First-principles data

orthorhombic IrLaPd [Imma] by HSE -> volume 19.2 A^3/atom
tetragonal P$_{4}$SiSnZn$_{2}$ [I-4], (101) slab, P-terminated, with Zn beneath, from the bulk band edges by r²SCAN -> surface ionization potential (IP) 5.51 eV
hexagonal Ga$_{2}$Th [P6/mmm] by r²SCAN -> interband contribution to ε$_{2}$ at 3 eV 20, interband contribution to ε$_{2}$ at 5 eV 8.4
Tl3LaSm2S6 [C2/m] by r²SCAN+rVV10 -> ⟨q$_{Bader}$⟩(Tl) 0.61 e, ⟨q$_{Bader}$⟩(La) 1.90 e, ⟨q$_{Bader}$⟩(Sm) 1.94 e, ⟨q$_{Bader}$⟩(S) -1.27 e
orthorhombic As$_{5}$GaIn$_{4}$ [Imm2] by HSE -> computed electronic band gap 0.50 eV [experiment: Ga0.2In0.8As (alloy, F-43m): band gap = 0.51 eV (film, 300 K, direct; epitaxial single crystal on (100) GaAs, n = 1e17-1e18 cm-3, electroreflectance)]
monoclinic GdO$_{8}$Se$_{2}$V [P2$_{1}$/m] by r²SCAN -> volume 13.3 A^3/atom [experiment: volume = 13.28 Å³/atom (293 K, diffraction)]
fergusonite LuNbO$_{4}$, Lu self-interstitial ($\mathrm{Lu_{i}}$), under the most favorable growth conditions for the defect by r²SCAN with HSE06 band edges -> midgap formation energy 2.12 eV
tetragonal CoMo$_{2}$ [I4/mcm], uniaxial strain ε = -0.75% along [110] by HSE -> computed electronic band gap 0.00 eV
BaMg3Ir [Pm-3m] by r²SCAN -> Re(ε) at 633 nm 9.0, Im(ε) at 633 nm 11
cubic Mg$_{9}$N$_{2}$Te$_{6}$ [I-43m] by r²SCAN+rVV10 -> theoretical density 3.97 g/cm³, E$_{coh}$ 3.18 eV per atom
monoclinic Cr$_{3}$SSe$_{3}$ [Cm], temperature: 300 K by r²SCAN -> median mean free path of heat-carrying phonons 23 nm, median heat-carrier speed 2.5 km s⁻¹, median lifetime of the phonons responsible for heat conduction 9.0 ps
cubic diamond (C), Be on a lattice site (BeC) by HSE (remark: another spin is within 0.1 eV) -> net spin moment at charge 0 2 μ_B
monoclinic Ge$_{4}$Ir$_{3}$Pd [Pm] by r²SCAN -> NN Ir–Ge separation 2.45 Å, NN Pd–Ge separation 2.48 Å
melt-quenched amorphous Al-Mg-Si-O (cation ratio Al:Mg:Si = 60:33:7) by r²SCAN+rVV10 (remark: a learned potential made the glass; this method failed its lab check; its conductivities tend to be low) -> thermal conductivity at room temperature from Allen-Feldman theory 1.43 W/(m K), thermal diffusivity κ/(ρc) at room temperature 0.576 mm²/s
titanite-type AlCaO$_{5}$Ta, vacancy on the Al sublattice (VAl), under the most favorable growth conditions for the defect by r²SCAN with HSE06 band edges -> midgap formation energy 2.31 eV
amorphous Co$_{0.59}$Ta$_{0.11}$B$_{0.3}$ by r²SCAN (remark: a learned potential made the glass) -> density (d) 9.796 g/cm³, formation energy per atom (E$_{form}$) -0.089 eV per atom
monoclinic As$_{2}$PPd$_{8}$ [C2/m] by r²SCAN -> zz component of the As electric-field-gradient tensor in its principal axis system -3.77 ×10²¹ V/m², quadrupole asymmetry parameter for arsenic 0.79, magnitude of the As quadrupole coupling constant 28.4 MHz, highest ν$_{NQR}$(As) 15.6 MHz, zz component of the P electric-field-gradient tensor in its principal axis system -1.75 ×10²¹ V/m², quadrupole asymmetry parameter for phosphorus 0.90
Y4NiSe3 [Cmmm] by r²SCAN -> elastic shear modulus 41.9 GPa, Young's modulus E 105 GPa, Poisson coefficient 0.26, theoretical density 5.68 g/cm³, incompressibility K 71.9 GPa, A$_{U}$ 0.47
rhombohedral BiLa$_{3}$Te$_{3}$ [R-3] by r²SCAN+SOC (remark: The undoped crystal's own electrons and holes change the coefficient by 10 μV/K or more up to 10¹⁹ per cm³ at 600 K and up to 10²⁰ at 900 K, and the second set's often at heavier doping and lower temperature too. Those values, of which some even have their sign reversed, hang on the gap, and on giving electrons and holes the same relaxation time. r2SCAN usually makes a gap too narrow. HSE06 gives these bands a gap of 0.49 eV) -> S (undoped, 300 K) -98 μV/K, S (undoped, 600 K) -75 μV/K, S (undoped, 900 K) -82 μV/K
hexagonal O$_{2}$SY$_{2}$, O-on-S antisite defect (OS) by DD-RSH-CAM -> (0/+) CTL above the VBM 0.29 eV, (0/+) CTL below the CBM 4.59 eV, (-/0) CTL above the VBM 4.54 eV, (-/0) CTL below the CBM 0.35 eV, (2-/-) CTL above the VBM 4.64 eV, (2-/-) CTL below the CBM 0.24 eV
orthorhombic HfMo [Cmm2] by r²SCAN -> volume 18.5 A^3/atom
Tl3OAt [P63/mmc] by r²SCAN+rVV10 -> E$_{hull}$ 0.0 meV atom⁻¹, theoretical density 9.54 g/cm³, E$_{form}$ (SOC) -0.552 eV per atom
cubic Be$_{3}$Mn$_{4}$O$_{12}$SeSi$_{3}$ [P-43n] by r²SCAN+U -> E$_{hull}$ 0.0 meV atom⁻¹, theoretical density 3.43 g/cm³
tetragonal AgBaPdSb$_{2}$ [I-4m2] by r²SCAN+rVV10 -> optical reflectivity R at 450 nm 47 %, optical reflectivity R at 550 nm 46 %, optical reflectivity R at 633 nm 44 %, optical reflectivity R at 650 nm 44 %